Simulation summary

Crystal  Space group  System  Method  Remark  Result  measured
Cs2HgClBr3  Immm  biaxially strained by +1% in the (100) plane  r2SCAN  -  length of lattice vector a 5.482 Å; lattice parameter b 5.670 Å; lattice parameter c 17.73 Å; crystallographic density Dx 4.469 g/cc; average nearest-neighbor distance 3.015 Å; shortest Cl–neighbor distance in the first coordination shell 2.741 Å  -
Ce2Rh2Ga  P-1  -  r2SCAN  -  plasma energy ħω_p 1.53 eV; vF,rms 1.32 ×10⁵ m/s; ρ0λ product 30.5 ×10⁻¹⁶ Ω m²; minimum plasma frequency 1.26 eV; highest plasma frequency ωp in any direction 1.91 eV; ρλ product along the best axis 21.5 ×10⁻¹⁶ Ω m²  -
MgZn2SeTe2  P3m1  -  LDA  -  heat of formation -0.59 eV/atom  -
Fd-3m ZnAl2O4(110) on Fd-3m MgAl2O4(110)  -  -  r²SCAN+rVV10  -  ideal work of separation 4.82 J/m^2; minimum atom–atom distance between film and substrate 1.91 Å; interface dipole potential step ΔV 1.07 eV  -
GeSiO4  C2221  -  r2SCAN  -  heat of formation -2.37 eV/atom  -
delafossite CuAlO2  R-3m  manganese incorporated on the copper sublattice (Mn(Cu))  r²SCAN with HSE06 band edges  -  emission linewidth at 300 K for hole capture by the 0 charge state 0.34 eV  -
YCd2SbO6  R3  sheared by +0.75% between the [0001] and [11-20] axes  HSE06  -  calculated energy band gap 3.53 eV  -
Pt9Sn2Bi  P4/mmm  -  r2SCAN  -  average interband ε₂ between 800 and 2500 nm 20  -
Heusler Ni2MnSb  Fm-3m  -  PBEsol  the magnetic order is undecided  maximum local moment m_max 3.43 μB; saturation magnetization 0.85 T; modulus of the electron spin polarization P(EF) 8 %; magnetic energy difference ΔE = E_other − EFM (lowest-energy other order) 3 meV per magnetic atom  saturation moment per atom = 0.8175 μB (low-temperature magnetization)
GaN/AlGaN (31.25% Al) heterojunction, (10−10) orientation, at the in-plane lattice constant of GaN  -  -  HSE06 + spin-orbit coupling  this method failed a lab check: barrier for holes  valence band discontinuity ΔEv (positive if higher in GaN) 0.180 eV  -
8H-SiC  -  -1.5% [0001] uniaxial strain  HSE06+BSE  -  refractive index n at 589 nm with electron-hole interaction 2.718  unstrained SiC (α, 6H, P63mc): refractive index = 2.67
PbC2O4  C2/c  biaxially strained by +1.6% in the (010) plane  HSE06+BSE  -  Eb^exc of the direct-exciton ground state 1.621 eV; refractive index n at 589 nm with electron-hole interaction 2.069  -
Sr2Rh2Al  Immm  -  r2SCAN  -  elastic tensor component C44 19.7 GPa; elastic tensor component C55 25.2 GPa; elastic tensor component C66 38.1 GPa  -
La2Rh4PtBi3  P-4m2  -  MACE-MPA-0 (machine-learned potential)  -  wavenumber of the lowest-lying optical phonon at the Brillouin zone centre (negative if imaginary) 30.07 cm-1  -
monazite-type BiPO4  -  temperature: 300  Boltzmann equation in the hybrid HSE06  -  average κL at 300 K (HSE06, BTE) 1.20 W/(m·K); smallest principal value of the HSE06 BTE lattice thermal conductivity tensor at 300 K 1.00 W/(m·K); κph anisotropy ratio (max/min, 300 K, HSE06-BTE) 1.48; average fractional linewidth Γ/ω at T = 300 K from the HSE06 phonon BTE 5.50 %; coherence fraction κC/κL at 300 K (HSE06, BTE) 37.45 %  -
Sr2Cu2Ga  Immm  -  r2SCAN  -  interband contribution to ε2 at 0.5 eV 33; interband contribution to ε2 at 0.75 eV 46; interband contribution to ε2 at 1 eV 36; interband contribution to ε2 at 1.25 eV 25; interband contribution to ε2 at 1.5 eV 18; interband contribution to ε2 at 2 eV 11  -
RbBaScSi3O9  P21/c  potassium incorporated on the barium sublattice (K(Ba))  r²SCAN with HSE06 band edges  further charges may be stable  no. of unpaired e⁻ (charge 0) 1; no. of unpaired e⁻ (charge -1) 0.00  -
SrPd8P2  C2/m  -  r2SCAN  -  volume-normalised absorption cross-section of a small spherical particle in water over 400–700 nm 19 μm²/μm³; volume-normalised absorption cross-section of a small spherical particle in water over 700–1350 nm 5.3 μm²/μm³  -
Y2IrO6  P42/mnm  -  r2SCAN  -  hydrostatic pressure coefficient of the energy gap -0.1 meV/GPa; calculated band gap volume deformation potential 0.03 eV; calculated volume deformation potential of the minimum direct band gap -0.12 eV; volume scaling exponent of the magnetic moment 0.16; modulus of hydrostatic compression 169 GPa  -
Al2BAs3  Imm2  sheared by +1.5% between the [001] and [100] axes  HSE06  -  calculated lowest direct bandgap 1.749 eV  -
NaTlBr4  P212121  (121) slab  r²SCAN+rVV10  -  surface energy σ 0.21 J/m^2  -
Sr2NbIrO6  Fm-3m  -  SevenNet-l3i5 (machine-learned potential)  -  Hill-averaged shear modulus GH 61.31 GPa; Young's modulus (Voigt–Reuss–Hill average) 165.2 GPa; elastic stiffness c11 333.3 GPa; elastic stiffness c12 103.6 GPa; elastic stiffness c44 39.16 GPa; isotropic Poisson ratio (VRH) 0.347  -
In2GaO4(OH)  Pmn21  -  r2SCAN  -  crystallographic density Dx 6.21 g/cc; energy above the convex hull of competing phases 35 meV per atom; E_coh 4.45 eV/atom  -
Sc6TeO12  R-3  temperature: 300 K  r2SCAN  -  κL,a 6.7 W/(m·K); lattice thermal conductivity along [010] 6.7 W/(m·K); κph ∥ c 9.4 W/(m·K)  -
ScHfPd3  C2/m  -  r2SCAN  -  average Bader volume per Sc atom 10.7 Å^3; average Bader volume per Hf atom 13.6 Å^3; average Bader volume per Pd atom 20.5 Å^3  -
RbPt(PO4)2  P-3  -  r2SCAN  -  heat of formation -1.79 eV/atom  -
NaNpO2(OH)2  P212121  -  r2SCAN  -  hole effective mass along the b axis 12 m_0; hole mass parallel to the c-axis 40 m_0  -
Li4Cu2GaGe  P-4m2  -  r2SCAN  -  interband contribution to ε2 at 0.5 eV 122; interband contribution to ε2 at 0.75 eV 42; interband contribution to ε2 at 1 eV 19; interband contribution to ε2 at 1.25 eV 9.5; interband contribution to ε2 at 1.5 eV 5.3; interband contribution to ε2 at 2 eV 1.9  -
VFeRh2  P4/mmm  -  r2SCAN  -  average Bader volume per V atom 9.6 Å^3; average Bader volume per Fe atom 10.9 Å^3; average Bader volume per Rh atom 16.4 Å^3  -
ZnGaON  P3m1  -  r2SCAN  -  modulus of rigidity 65.9 GPa; Young's modulus 173 GPa; Poisson ratio 0.32; crystallographic density Dx 5.86 g/cc; modulus of hydrostatic compression 156 GPa; universal elastic anisotropy (AU) 0.09  -
Mn2Pd3Au4  C2/m  -  r2SCAN  -  magnetic moment 0.00 μ_B/atom  -
Nb2V3Fe  R-3m  biaxially strained by -1.6% in the (0001) plane  r2SCAN  -  length of lattice vector a 4.947 Å; lattice parameter c 12.11 Å; crystallographic density Dx 7.654 g/cc; average nearest-neighbor distance 2.609 Å; shortest V–neighbor distance in the first coordination shell 2.473 Å; distance from V to its farthest first-shell neighbor 2.474 Å  -